Curie-Weiss temperature, by material and method

beta-MnS
- calculated, r2SCAN+rVV10 fit to orders: -1455 K
- calculated, r²SCAN: -1050 K
- calculated, r2SCAN linear response: -1111 K
- expt.: -982 K (β)

perovskite KCoF3 (Pm-3m)
- calculated, r2SCAN+U fit to orders: -207 K
- calculated, r2SCAN+U: -207 K
- expt.: -125 K

Co4B6O13 (I-43m)
- calculated, r2SCAN+U: -74 K
- expt.: -190 K (fitted above 100 K, from the magnetic susceptibility, on a single crystal)

double perovskite LiBa2OsO6
- calculated, r²SCAN: 197 K
- expt.: -55.7 K (from the high-temperature magnetic susceptibility, on a polycrystal)
- expt.: -40 K (double perovskite)

1T-VCl2
- calculated, r2SCAN+U+rVV10: -221 K
- calculated, r2SCAN linear response: -246 K
- expt.: -437 K (CdI2 type, from high-temperature susceptibility, magnetic susceptibility)

CuCrO2 (R-3m)
- calculated, r2SCAN+U: -42 K
- expt.: -211 K (for Cr)
- expt.: -199 K

tetragonal CuRh2O4
- calculated, r²SCAN: 113 K
- expt.: -70 K (tetragonally distorted spinel)

Fe(SO4)F (C2/c)
- calculated, r2SCAN+U: -258 K
- expt.: -194 K (fitted from 200 to 300 K, from the magnetic susceptibility, on a powder)

NaMnF4 (P21/c)
- calculated, r2SCAN+U: 40 K
- expt.: -19 K (powder, magnetic susceptibility)

BaCo2(AsO4)2 (R-3)
- calculated, r2SCAN+U: 35 K
- expt.: 35 K (single crystal, in the basal plane, Curie-Weiss fit above 150 K)
- expt.: -90 K (single crystal, along c, Curie-Weiss fit above 150 K)